Calculated properties

[r2SCAN+D3] BeAlSiO4(OH) in P2_1/c, no. 14: cell length a = 4.618 Å, lattice parameter b = 14.270 Å, unit-cell edge length c = 4.765 Å, crystallographic angle β = 100.22 °; vs measured: c = 4.633 Å (euclase, monoclinic, single crystal, 300 K, P21/a setting, single-crystal XRD, on the paper's own axes)
[r2SCAN] Ba3ZrRu2O9 in P6_3/mmc, no. 194: theoretical band gap = 0.00 eV
[r2SCAN+D3(BJ)-ATM] MgCd5STe5 in P3m1, neutral S-on-Te antisite (site 3 of 5), 36-atom cell, from the pure elements: defect formation enthalpy ΔHf = -0.53 eV
[r2SCAN+rVV10] copper(111)/SnO2-terminated barium stannate (001) interface (remark: this method failed a lab check: a work of adhesion's change between two substrates): W_sep = 1.54 J/m^2, work of adhesion Wad (at most 2γ_metal) = 1.54 J/m^2, contact angle θ = 99.6 °
[r2SCAN with HSE06 band edges] K2TiO3 in Cmcm, no. 63, Al-for-Ti substitution: unpaired electron number in the q = +1 state = 0.00, unpaired electron number in the q = 0 state = 1, unpaired electron number in the q = -1 state = 0.00
[PBEsol] SrBiBO4 in C2/m, no. 12, on the lattice of BaBiBO4 (remark: without LO-TO splitting): highest optical phonon frequency at Γ = 1263 cm^-1
[r2SCAN with spin–orbit coupling] beta-GaSe in P6_3/mmc, no. 194, conduction electrons: peak thermoelectric power factor per relaxation time at 300 K = 22 ×10¹⁰ W/(m K² s), peak thermoelectric power factor per relaxation time at 600 K = 61 ×10¹⁰ W/(m K² s), peak thermoelectric power factor per relaxation time at 900 K = 100 ×10¹⁰ W/(m K² s)
[r2SCAN] CaSnO3 in Imma: elastic tensor component C11 = 287 GPa, elastic tensor component C12 = 85.3 GPa, elastic tensor component C13 = 115 GPa, elastic tensor component C22 = 282 GPa, elastic tensor component C23 = 114 GPa, elastic tensor component C33 = 327 GPa
[PBEsol] AgNi2Si in I4/mcm, no. 140: E_f = -0.16 eV per atom
[r2SCAN] RbHf7N8 in P-6m2, no. 187: volume = 12.6 Å^3/atom
[r2SCAN+rVV10] Rb4La3SbS8 in R-3m, no. 166: electron mass m* in the basal (ab) plane = 0.83 mₑ, electron effective mass me* along the c direction = 0.76 mₑ
[r2SCAN] ZrTa2Ru2 in Cmcm: reflectance dip wavelength = 720 nm, dip reflectance = 53 %
[PBEsol] MgCdTe2 in R3m, (11-20) surface, 9.2 Å film: surface electron affinity = 3.65 eV
[r2SCAN] GaRe2O6 in P-31m, (10-11) surface: specific surface energy = 0.81 J/m^2
[r2SCAN] Mg3MoO6 in R-3, no. 148: frequency of the highest polar LO mode = 814 cm^-1
[r2SCAN+rVV10] Fm-3m HfC(100) on Pmc21 ScAlN2(010) [wurtzite (10-10)] (remark: this method failed a lab check: work of separation): W_sep = 1.67 J/m^2
[r2SCAN] ordered SrHg1.5Zn0.5Ga2 in P-4m2, no. 115 (remark: without LO-TO splitting): highest optical phonon frequency at Γ = 185 cm^-1
[r2SCAN] Pd4CuInP in P4/mmm, no. 123: magnitude of e²qQ/h at the In site = 72.5 MHz, highest ν_NQR(In) = 12.1 MHz, principal EFG component Vzz at the P site = 1.39 ×10²¹ V/m², η of the EFG at P = 0.00
[r2SCAN] CaPtZn2Si in Imm2, no. 44: DOS at EF = 0.42 per eV per atom
[MACE-MPA-0 (machine-learned potential)] LaFe2C2 in I4/mmm, no. 139, +1.5% biaxial strain in the (001) plane: lowest q = 0 optical phonon frequency ν_opt (minus sign if imaginary) = 85.32 cm^-1
[r2SCAN] La2Pd2Ag in P4/mbm, no. 127: phonon cutoff energy = 18 meV
[r2SCAN with spin–orbit coupling] Ag2Al2Se3S in C2, holes: thermoelectric power at 300 K and a carrier density of 1e+18 cm⁻³ = 635 μV K⁻¹, thermoelectric power at 300 K and a carrier density of 1e+19 cm⁻³ = 439 μV K⁻¹, thermoelectric power at 300 K and a carrier density of 1e+20 cm⁻³ = 262 μV K⁻¹, thermoelectric power at 300 K and a carrier density of 1e+21 cm⁻³ = 122 μV K⁻¹
[r2SCAN] Tb3SbO7 in Cmcm, no. 63: rms displacement of O along the a axis at 298 K = 0.093 Å, rms displacement of O along the b axis at 298 K = 0.082 Å, rms displacement of O along c at 298 K = 0.074 Å
[HSE06 with spin–orbit coupling] Ag2In2SiSe6 in Cc, no. 9: intrinsic S at T = 900 K (DOS scattering model) = -780 μV K⁻¹
[HSE06] ordered GaP0.2As0.2Sb0.6 in Imm2, no. 44: theoretical Eg^dir = 0.905 eV
[r2SCAN] CsNbO3 in P4mm, no. 99: E_f = -2.73 eV per atom
[r2SCAN] SnZnSe2 in P3m1, no. 156: theoretical Eg^dir = 0.787 eV
[r2SCAN] Co2PtGe4As2 in P2_1/c, no. 14, (1 0 0)-oriented surface: work function φ = 4.49 eV
[r2SCAN+rVV10] Zn(NH3)CO3 in Pna21: principal EFG component Vzz at the N site = -4.22 ×10²¹ V/m², η of the EFG at N = 0.04, magnitude of e²qQ/h at the N site = 2.09 MHz, highest ν_NQR(N) = 1.58 MHz
[r2SCAN] LuGe2O5F in Pnma: bulk elastic modulus = 198 GPa
[r2SCAN] La(CN2)F in P21/m: elastic tensor component C44 = 36.0 GPa, elastic tensor component C55 = 49.1 GPa, elastic tensor component C66 = 55.2 GPa, elastic tensor component C15 = -53.8 GPa, elastic tensor component C25 = 0.1 GPa, elastic tensor component C35 = -17.1 GPa
[r2SCAN] Sr4(CN2)N2 in Pnma, no. 62, (0 0 1)-oriented surface, outermost layer Sr, subsurface Sr and N, from the bulk band edges: surface IP = 2.29 eV